DFT results

Compound	Symmetry	Case	Method	Remark	Volume [Å³/atom]	expt.
CsKH2I4	I422	-	DFT-r2SCAN	-	39	-
LaNiON	Pmmm	-	HSE03	-	13	-
YLuV2O8	I-4m2	-	HISS	-	13	-
MnMo17S36	Amm2	-	r²SCAN+rVV10	-	18	-
Hf4Ir3RhPt4Zn4	P-43m	-	MACE-MPA-0 (machine-learned potential)	-	16	-
AgCu	P4/mmm	-	PET-OMAD-S (machine-learned potential)	-	14	-
CrAu5	Cm	-	DFT-r2SCAN	-	17	-
TeSe2	P-3m1	-	HSE06+D3	-	25	-
In8Te12S3	C2/c	-	r²SCAN+rVV10	-	32	-
InAsTe3	P21/m	-	r²SCAN+rVV10	-	30	-
Mn2FeGe3	Cmmm	-	DFT-r2SCAN	-	15	-
VAu2	Cmcm	-4.5% uniaxial strain along [100]	DFT-HSE06	doubtful	17	unstrained VAu2 (Cmcm): volume 15.93 Å³/atom (diffraction)